[r²SCAN] Li2MgSbS4 [Imma]: ratio of absorption cross-section to particle volume for a small sphere suspended in water at wavelengths of 400 to 700 nm = 5.0 μm²/μm³, ratio of absorption cross-section to particle volume for a small sphere suspended in water at wavelengths of 700 to 1350 nm = 2.4 μm²/μm³
[r2SCAN with HSE06 band edges] tetragonal lanthanum vanadate, interstitial lanthanum (remark: further charges may be stable): unpaired electron number in the q = +3 state = 0.00, unpaired electron number in the q = +2 state = 1, unpaired electron number in the q = +1 state = 0.00
[r²SCAN] ordered GaSb0.75As0.25 [P-43m], (110) face (remark: on (110), next to Ga): energy of dissociatively adsorbed CH4 with adjacent fragments, using the r²SCAN functional = -0.41 eV
[r²SCAN] Ca3RhAs2 [Pnma]: maximum ρλ over the transport axes = 388 ×10⁻¹⁶ Ω m²
[HSE06] C10H22CoN4O16P4 [P-1]: computed bandgap = 5.08 eV
[r2SCAN+U] RbNa2CrF6 [P21/c]: E above hull = 72 meV atom⁻¹, density = 3.39 g/cm3
[HSE06] CdGeSb2Te4I2 [P-3m1]: computed direct band gap = 1.11 eV
[r2SCAN+rVV10 shifted to the HSE06 gap] Cs3ScPu2Te6 [C2/m]: computed absorption onset relative to the band gap = 0.28 eV, direct absorption onset at α = 10 μm⁻¹ = 2.83 eV, α_dir(589 nm) = 1.1 per μm, ideal solar cell efficiency for a 0.5 μm thick absorber with direct absorption only = 16.6 %
[r²SCAN] Th(SeO3)(SeO4) [P2_1/c]: computed bandgap = 4.78 eV
[r2SCAN+D3(BJ)] Cd2HgSSe2 [Cmc2_1] (remark: doubtful: it includes the strain energy of another functional's geometry): ΔEf = -0.57 eV/atom
[r2SCAN shifted to the HSE06 gap + SOC] magnesium polonide [F-43m]: static refractive index n(0) = 2.58, optical permittivity ε_opt = 6.68, refractive index at 589 nm = 2.82, direct absorption onset at α = 1 μm⁻¹ = 1.23 eV, computed absorption onset relative to the band gap = 0.07 eV, direct absorption onset at α = 10 μm⁻¹ = 2.78 eV
[r²SCAN] Ba2ScO3Br [P4/nmm]: E above hull = 0.0 meV atom⁻¹, cohesive energy per atom = 5.78 eV/atom, density = 5.38 g/cm3
[r2SCAN shifted to the HSE06 gap] Ca2Mg2As2O [I4/mmm]: computed absorption onset relative to the band gap = 0.11 eV, direct absorption onset at α = 10 μm⁻¹ = 2.78 eV, α_dir(589 nm) = 5.7 per μm, ideal solar cell efficiency for a 0.5 μm thick absorber with direct absorption only = 24.3 %
[r²SCAN] YSc5Ru4 [P4/mmm] (remark: metallic, and in good metals electrons carry most of the heat): ratio of bulk modulus to shear modulus = 2.28, compressional wave velocity = 5.05 km s⁻¹, shear-wave speed cs = 2.66 km s⁻¹, average sound speed v_avg = 2.97 km s⁻¹, θ_Debye = 333 K, κph,min = 0.82 W/(m K)
[r2SCAN + SOC] ScTiZnGa [F-43m]: titanium orbital moment m_orb for S ∥ a = -0.019 μ_B
[derived from AMSET without the carriers' screening of phonons (r2SCAN's bands fitted to HSE06's, with spin-orbit coupling), and from the phonons' Boltzmann equation (r2SCAN+rVV10)] AgMg2GaS4 [Pmn2_1], temperature: 300: peak p-type ZT at 600 K with the lattice thermal conductivity scaled from 300 K = 0.15
[r2SCAN+rVV10] C6H5N5 [Cc]: cell volume per atom = 9.3 Å3/atom; vs observed: volume 9.66 Å³/atom (298 K, diffraction)
[optB88-vdW] TiCuZnIn [F-43m] (remark: doubtful: the average over energy may be far from the value at the Fermi level itself, and can even change the other way): near-Fermi-level density of states (DOS, window half-width ≈ 0.2 eV) = 0.667 states/eV per atom
[r²SCAN] CaPdN [P4_2/mmc]: real part of the relative permittivity at 633 nm = 0.98, ε2 at 633 nm = 4.7
[r2SCAN+rVV10] Sr2AgN [R-3m]: number of electrons in occupied 4d states per Ag atom = 9.9, VBM-referenced center of mass of the occupied Ag 4d partial DOS = -4.22 eV, number of electrons in occupied 2p states per N atom = 4.8, VBM-referenced center of mass of the occupied N 2p partial DOS = -0.83 eV
[r2SCAN+rVV10] YHfSb [P4/nmm]: cell volume per atom = 24.7 Å3/atom
[r2SCAN+rVV10] Pb6Se5 [C2/m]: N(EF) including spin-orbit coupling = 0.15 per eV per atom
[PET-OMat-S (machine-learned potential)] ScHfNi [P4/nmm]: lowest optical-branch frequency at the BZ center (negative for an imaginary mode) = 89.28 cm^-1
[r2SCAN+U+rVV10 shifted to the HSE06 gap] TlTiSn2Cl8 [P-1]: static refractive index n(0) = 2.07, optical permittivity ε_opt = 4.30, refractive index at 589 nm = 2.15, birefringence Δn at long wavelengths = 0.114, refractive-index anisotropy at 589 nm = 0.137, direct absorption onset at α = 1 μm⁻¹ = 3.44 eV